Rhenium (Re)'s first ionisation energy is 756 kJ/mol.

The measured first ionisation energy of osmium (Os) is 814 kJ/mol.

Iridium (Ir) has a first ionisation energy of 865 kJ/mol.

Platinum (Pt) has a first ionisation energy of 864 kJ/mol.